First-principles data

DFT (r2SCAN) run on Sc5Mg2Rh2Pd intermetallic in P4/mbm, tetragonal finished: color coordinate L* = 77, redness (a*) = 4, CIELAB b* (+ yellow, − blue) = 4, CIELAB chroma C* = 6
DFT (r2SCAN) run on Rh5Zn intermetallic in C2/m, monoclinic finished: elastic stiffness C44 = 101 GPa, elastic stiffness C55 = 106 GPa, elastic stiffness C66 = 128 GPa, elastic stiffness C15 = 26.9 GPa, elastic stiffness C25 = -25.3 GPa, elastic stiffness C35 = -1.4 GPa
BLYP run on defect stannite HgIn2Te4 finished: calculated minimum vertical gap between the valence and conduction bands = 0.29 eV [measured: band gap = 0.9 eV (defect stannite, single crystal, 300 K, direct, E perpendicular to c, electroreflectance)]
DFT (r2SCAN) run on strontium hafnium nitride SrHf3N4 in P6_3/mmc, hexagonal finished: color coordinate L* = 83, redness (a*) = 6, CIELAB b* (+ yellow, − blue) = 70, CIELAB chroma C* = 70
r2SCAN+SOC run on NaCl-type manganese(II) telluride finished: MCA constant = -0.67 MJ/m³, MAE = -0.20 meV per magnetic atom
DFT (r2SCAN) run on zinc indium antimonide Zn2InSb2 in P-3m1, trigonal finished: cell volume per atom = 25 Å³ per atom
DFT (r2SCAN) run on NbV2Pt intermetallic in P4_2/mmc, tetragonal finished: density of electronic states at ε_F = 0.87 per eV per atom
DFT (r2SCAN) run on BiScS3 in R3c (remark: signs depend on the cell's orientation) finished: piezoelectric constant d15 = 25.4 pC/N, piezoelectric constant d22 = 15.5 pC/N, piezoelectric constant d31 = 8.1 pC/N, piezoelectric constant d33 = 7.1 pC/N
TASK run on Cu2GaAlSe2S2 in C2 finished: calculated direct–fundamental bandgap difference (TASK) = 0.00 eV
DFT (r2SCAN) run on CrAgIn8 in P4/nmm finished: density = 7.51 g cm⁻³, atomisation energy per atom = 2.54 eV atom⁻¹, N(E_F) = 0.37 per eV per atom
r2SCAN shifted to the HSE06 gap run on CsMnRu2O8 in P-1 finished: long-wavelength refractive index = 2.48, high-frequency dielectric constant ε_∞ = 6.14, refractive index n (λ = 589 nm) = 3.95, double refraction at long wavelengths = 0.462, optical birefringence at 589 nm = 2.448, direct absorption onset at α = 1 μm⁻¹ = 1.93 eV
DFT (r2SCAN) run on half-Heusler LiInSn in F-43m, cubic finished: cell volume per atom = 25 Å³ per atom [measured: volume = 24.80 Å³/atom (diffraction)]